Computed values

Calculations on C2 N1 Ti6(100) surface [P42/mnm] (5.0 Å film) with PBEsol yield a surface energy per unit area of 2.88 J/m2.

With r2SCAN, we obtain for Sc2ZrCo [P4/mmm] a ⟨V_Bader⟩(Sc) of 12.6 Å^3, a ⟨V_Bader⟩(Zr) of 29.8 Å^3 and a ⟨V_Bader⟩(Co) of 23.9 Å^3.

Calculations on TaAgZn2 [P4mm] with HSE06 yield a volume per atom of 16.0 A^3/atom.

Calculations on O7 P2 V1 Zn1 [P-1] with r2SCAN+U yield a ⟨V_Bader⟩(Zn) of 10.1 Å^3, a ⟨V_Bader⟩(V) of 10.7 Å^3, a ⟨V_Bader⟩(P) of 2.7 Å^3 and a ⟨V_Bader⟩(O) of 13.9 Å^3.

Calculations on F-43m InP(110) on F-43m InAs(110) with r2SCAN+rVV10 with HSE06 band edges (remark: this method missed its lab check) yield a conduction band discontinuity ΔEc (positive if higher in InP) of 0.64 eV. In the lab, the interface of InP with InAs shows a conduction band offset of 0.5 eV (InP's edge is the higher).

Calculations on As1 Cs1 O6 Te1 [P312] with r2SCAN shifted to the HSE06 gap yield a direct-transition absorption onset at α = 1 × 10⁴ cm⁻¹ of 5.37 eV, a computed blueshift of the absorption onset from the bandgap of 0.57 eV, a direct-transition absorption onset at α = 10 × 10⁴ cm⁻¹ of 5.66 eV, a direct absorption coefficient at 589 nm of 0.00 per μm and an ideal PCE at 0.5 μm absorber thickness (direct transitions only) of 0.0 %.

Calculations on bismuth magnesium fluoride (BiMgF5) [P21/c] with r2SCAN yield a Mg–F nearest-neighbor distance of 1.92 Å and a Bi–F nearest-neighbor distance of 2.16 Å.

With r2SCAN, we obtain for gadolinium rhenium oxide (Gd3ReO8) [P21/c] a magnetic moment per atom of 0.00 μ_B/atom.

Calculations on francium rubidium silver arsenide (FrRb2Ag3As2) [R-3m] with PET-MAD-S 1.6 (machine-learned potential) yield a lowest zone-centre optic mode frequency (negative when imaginary) of 39.50 cm-1.

With PBEsol+DMFT, we obtain for C1 Hf2 N2 V1 [Imm2] (on the lattice of Hf2TiCN2) a largest persistent d-electron local moment in the paramagnet of 0.940 μ_B, a maximum equal-time d-shell moment of 1.967 μ_B and a quasiparticle mass enhancement of 2.114.

Calculations on strontium magnesium neptunium oxide (Sr2MgNpO6) [P21/c] with r2SCAN+U yield an enthalpy of formation of -3.21 eV per atom.

Calculations on the (110) surface of LaYAg2 [Fm-3m] (10.4 Å film) with PBEsol yield a near-Fermi-level density of states (DOS, window half-width ≈ 0.2 eV) of 1.024 states/eV per atom.

With HSE06, we obtain for cesium sodium lutetium fluoride (Cs2NaLuF6) [Fm-3m] a computed Eg (direct) of 9.03 eV, a computed E_gap with SO coupling of 8.90 eV and a computed direct gap Eg,dir with spin-orbit coupling included of 8.90 eV.

With r2SCAN, we obtain for the (001) surface of Co2FeAl intermetallic [P4/mmm] (Co termination above Fe and, on the other side, Al termination above Co) a mean specific surface energy of 2.63 J/m2 and an average tensile surface stress (τ11 + τ22)/2 of 1.6 N/m.

With r2SCAN, we obtain for nickel rhodium antimonide (Ni2RhSb) [P4/mmm] an elastic stiffness C11 of 307 GPa, an elastic stiffness C12 of 158 GPa, an elastic stiffness C13 of 149 GPa, an elastic stiffness C33 of 281 GPa, an elastic stiffness C44 of 99.3 GPa and an elastic stiffness C66 of 82.5 GPa.

With r2SCAN+rVV10, we obtain for the CaF2 (110) (fluorite structure)–Fe (110) interface (remark: this method failed a lab check: a work of adhesion's change between two substrates) a W_sep of 0.63 J/m2, a W_adh (upper limit 2 × metal surface energy) of 0.63 J/m2 and a θc of 141 °.

Calculations on BaSn4 [Cmcm] with r2SCAN yield a number of electrons in occupied 5p states per Ba atom of 6.0, a centre of gravity of the occupied Ba 5p states with respect to the Fermi energy of -13.69 eV, a number of electrons in occupied 5s states per Sn atom of 1.6, a centre of gravity of the occupied Sn 5s states with respect to the Fermi energy of -6.84 eV, a number of electrons in occupied 5p states per Sn atom of 2.7 and a centre of gravity of the occupied Sn 5p states with respect to the Fermi energy of -2.57 eV.

Calculations on Ge2 S1 Sn1 Te2 [P-3m1] (at 2 GPa) with r2SCAN yield a volume per atom of 25.0 A^3/atom.

With r2SCAN, we obtain for Sr5PtAu intermetallic [P21/m] a N_4d(EF) of Sr in states/(eV·Sr atom) of 0.71, a N_5d(EF) of Pt in states/(eV·Pt atom) of 0.091 and a N_5d(EF) of Au in states/(eV·Au atom) of 0.038.

Calculations on C2H6AlBr3Te [Pbcm] with r2SCAN+rVV10 yield a volume per atom of 17.6 A^3/atom. In the lab, it shows a volume of 18.13 Å³/atom (100 K, diffraction).

With r2SCAN+rVV10, we obtain for La5 P1 Te4 [I4/mmm] an Im ε_inter at ħω = 0.5 eV of 18, an Im ε_inter at ħω = 0.75 eV of 16, an Im ε_inter at ħω = 1 eV of 6.6, an Im ε_inter at ħω = 1.25 eV of 3.3, an Im ε_inter at ħω = 1.5 eV of 2.4 and an Im ε_inter at ħω = 2 eV of 2.7.

With PET-OMat-S (machine-learned potential), we obtain for ordered In0.6Ga0.2Al0.2N [R3m] (+1.5% biaxial strain in the (10-10) plane) a volume per atom of 14.4 A^3/atom.

Calculations on Li2 S1 Se2 Si1 [Cmc21] with PBEsol yield a volume per atom of 21.4 A^3/atom.

With HSE06, we obtain for Ge3 N2 O3 [Cmc21] a computed Eg (direct) of 3.62 eV.